Task: estimate the r2SCAN result for F incorporated on the O sublattice next to Ti incorporated on the Ga sublattice in β-gallium oxide.
Answer: binding energy of the complex ((F(O)–Ti(Ga))•• formed from F(O)• + Ti(Ga)•, isolated defects minus complex) -0.59 eV and binding energy of the complex ((F(O)–Ti(Ga))• formed from F(O)• + Ti(Ga)×, isolated defects minus complex) 0.04 eV

Q: What does r²SCAN+U give for ZrV2F8 (C2/m)?
A: The largest magnetic moment from the spin density integrated over an atomic sphere is 2.25 Bohr magnetons.

Task: estimate the r²SCAN+D4 result for titanium diselenide (TiSe2) (R-3m, No. 166).
Answer: mean atomic volume 25 Å³ per atom
In the lab, TiSe2 (P-3m1) shows a volume of 21.80 Å³/atom (diffraction).

Task: estimate the r2SCAN result for FePd2Au (I4/mmm, No. 139).
Answer: bulk modulus B 178 GPa

Task: estimate the r2SCAN result for La8Au2Ga (C2/m, No. 12).
Answer: single-crystal elastic constant C46 -0.7 GPa

Q: What does r2SCAN give for NaCoIO6 (P312)?
A: The number of electrons in occupied 3d states per Co atom is 7.0, the occupied Co 3d band center relative to the valence band maximum is -2.63 eV, the number of electrons in occupied 5p states per I atom is 1.4, the occupied I 5p band center relative to the valence band maximum is -6.57 eV, the number of electrons in occupied 2p states per O atom is 4.9 and the occupied O 2p band center relative to the valence band maximum is -3.01 eV.

Q: What does HSE06 give for Sc3InSe3S3 (R3)?
A: The unit-cell parameter a is 6.635 angstrom, the c-axis lattice parameter is 18.08 angstrom, the ρ is 4.211 g/cm³ and the average nearest-neighbour interatomic distance is 2.617 angstrom.

Q: What does r²SCAN+rVV10 give for GeSi5C6 (P-4m2)?
A: The magnetic moment is 0.0 Bohr magnetons per atom.